Compound; Symmetry; Case; Method; Remark; Result
Be2Si2As3P; C2; -; DFT-r2SCAN; -; "energy above hull (E_hull) 4 meV per atom; atomization energy per atom 3.95 eV/atom; crystal density 3.73 g/cm^3"
Sc3Cu4Si4; Immm; -; DFT-r2SCAN; -; volume 14.9 Å3/atom
Al2Ge2O7; C2/c; Co on Al's site; r²SCAN with HSE06 band edges; further charges may be stable; "number of unpaired electrons in the +1 charge state 3; number of unpaired electrons in the 0 charge state 4; number of unpaired electrons in the -1 charge state 3"
LiPrO2; P21/c; small hole polaron; DFT-r2SCAN; -; "polaron binding energy 0.27 eV; energy level above the valence band maximum 1.16 eV; lattice deformation energy 0.89 eV; migration barrier 0.13 eV"
ThFe4B; P6/mmm; -; DFT-r2SCAN; -; computed E_gap 0.00 eV
amorphous Ge0.31Se0.69; -; -; r²SCAN+D3; a learned potential made the glass; E_form -0.169 eV/atom
Cs2AgAlF6; Fm-3m; -; GW (G₀W₀@HSE06); -; computed E_gap 8.05 eV
Ti2Pt3Cu3(10-10) surface; R32; 8.1 Å thin film; r²SCAN+rVV10; -; WF 4.57 eV
PbIn2S4; Pnma; T = 300 K; DFT-r2SCAN; -; "median mean free path of heat-carrying phonons 3.9 nm; median group velocity of heat-carrying phonons 1.5 km/s; median phonon lifetime (heat-carrying modes) 3.1 ps"
Al4As2Se3; R-3m; -; r²SCAN+rVV10; -; magnetic moment per atom 0.00 Bohr magnetons per atom
Ta2Ge; I4/mcm; -; DFT-r2SCAN; -; "Re(ε) at 633 nm 7.9; Im(ε) at 633 nm 22"
Na11La3H8O6; Cmmm; pH: 7; a Pourbaix diagram (r²SCAN, with tabulated energies of ions and oxides); -; "ΔG_pbx (pH 7, 1.23 V) 1.70 eV/atom; fraction of non-O, non-H atoms dissolved or released as gas at pH 7 and 1.23 V 100 %; Pilling–Bedworth ratio for the O-containing solids formed at pH 7 and 1.23 V 0.0"